- La(OH)3 (P63/m, Z = 2): unit cell volume (experimental) 143.1 Å³, or 10.22 Å³ per atom
- C4H3NSCl2 (P21/c, Z = 4, 293 K, diffraction): unit cell volume (experimental) 662.2 Å³, or 15.05 Å³ per atom